Simulation summary

Ca2AgAu (Pmc21) / r2SCAN / energy above the hull (EAH): 0.0 meV per atom / cohesive energy (E_coh): 3.20 eV per atom / total DOS at the Fermi energy: 0.50 per eV per atom / Sommerfeld parameter γ from the bare DOS at EF: 4.72 mJ/(mol K²) / mass per unit volume: 6.19 g/cc / ΔHf (incl. SOC): -0.591 eV per atom
InCdAsS (R3m) / r2SCAN / minimum optical phonon frequency ω_min at the Γ point (imaginary modes negative): 42.77 cm⁻¹ / average linear CTE at room temperature: 5.914 ×10⁻⁶ K⁻¹ / Grüneisen coefficient at a temperature of 300 K: 0.721 / Cp (300 K): 94.36 J/(mol K) / S(298.15 K): 148.72 J/(mol K)
Sn4CuRh3La2 (P-4m2) / r2SCAN / energy above the hull (EAH): 27 meV per atom / cohesive energy (E_coh): 4.83 eV per atom / total DOS at the Fermi energy: 0.67 per eV per atom / Sommerfeld parameter γ from the bare DOS at EF: 15.7 mJ/(mol K²) / mass per unit volume: 8.53 g/cc / ΔHf (incl. SOC): -0.715 eV per atom
AlSiHfOxNy glass (Al:Si:Hf = 49:32:19, O:N = 80:20) / r²SCAN+rVV10 (remark: a learned potential made the glass) / vibrational contribution to the entropy at room temperature: 1.73 k_B per atom / zero-point energy: 91.8 meV per atom
NiAgCu2 (I4/mmm), (100) surface, 3.7 Å film / PBEsol+DMFT / Sommerfeld constant: 9.808 mJ/(mol K²)
Ti2CoS4 (C2/m) / PBEsol+DMFT / Sommerfeld constant: 18.375 mJ/(mol K²)
Ti2Mo5 (R-3m) / PBEsol+DMFT / Sommerfeld constant: 13.748 mJ/(mol K²)
Pd6AuSn2 (C2/m) / r2SCAN / energy above the hull (EAH): 58 meV per atom / cohesive energy (E_coh): 4.22 eV per atom / total DOS at the Fermi energy: 0.35 per eV per atom / Sommerfeld parameter γ from the bare DOS at EF: 7.38 mJ/(mol K²) / mass per unit volume: 12.13 g/cc / ΔHf (incl. SOC): -0.382 eV per atom
HfZrCu2Si4 (P4mm) / r2SCAN / energy above the hull (EAH): 21 meV per atom / cohesive energy (E_coh): 5.32 eV per atom / total DOS at the Fermi energy: 0.35 per eV per atom / Sommerfeld parameter γ from the bare DOS at EF: 6.64 mJ/(mol K²) / mass per unit volume: 6.92 g/cc / ΔHf (incl. SOC): -0.506 eV per atom
BaPdGa (P4/nmm) / r²SCAN+rVV10 / energy above the hull (EAH): 58 meV per atom / cohesive energy (E_coh): 3.87 eV per atom / total DOS at the Fermi energy: 0.63 per eV per atom / Sommerfeld parameter γ from the bare DOS at EF: 4.47 mJ/(mol K²) / mass per unit volume: 6.34 g/cc
La3Ir4Al7 (C2/m) / r2SCAN / energy above the hull (EAH): 79 meV per atom / cohesive energy (E_coh): 5.50 eV per atom / total DOS at the Fermi energy: 0.49 per eV per atom / Sommerfeld parameter γ from the bare DOS at EF: 16.2 mJ/(mol K²) / mass per unit volume: 8.48 g/cc / ΔHf (incl. SOC): -0.814 eV per atom
CuMn2O4 (Imma) / r²SCAN+U / energy above the hull (EAH): 29 meV per atom / total DOS at the Fermi energy: 0.09 per eV per atom / Sommerfeld parameter γ from the bare DOS at EF: 1.47 mJ/(mol K²) / mass per unit volume: 5.37 g/cc [measured: CuMn2O4 (Fd-3m): density = 5.01 g/cm³]
Pt2Pd2Rh (R-3m) / r2SCAN / energy above the hull (EAH): 29 meV per atom / cohesive energy (E_coh): 5.01 eV per atom / total DOS at the Fermi energy: 1.42 per eV per atom / Sommerfeld parameter γ from the bare DOS at EF: 16.80 mJ/(mol K²) / mass per unit volume: 15.68 g/cc / ΔHf (incl. SOC): -0.008 eV per atom
TaNbMo (Fmm2) / r2SCAN / energy above the hull (EAH): 67 meV per atom / cohesive energy (E_coh): 6.74 eV per atom / total DOS at the Fermi energy: 0.86 per eV per atom / Sommerfeld parameter γ from the bare DOS at EF: 6.06 mJ/(mol K²) / mass per unit volume: 11.94 g/cc / ΔHf (incl. SOC): -0.070 eV per atom
Be3N2 (Ia-3) / a learned potential, harmonic, on a structure that the potential relaxed and DFT didn't / MLIP ratio of the top to the bottom of the first phonon gap (1 if gapless): 1.03 / ZPE (MLIP): 120.0 meV per atom / vibrational contribution to the entropy at T = 298 K (ML potential): 31.0 J/(mol K) [measured: standard entropy = 34.19 J/(mol K) (298.15 K, low-temperature calorimetry)]
amorphous Ge38As31Te31 / r²SCAN+rVV10 (remark: a learned potential made the glass) / vibrational contribution to the entropy at room temperature: 4.99 k_B per atom / zero-point energy: 25.0 meV per atom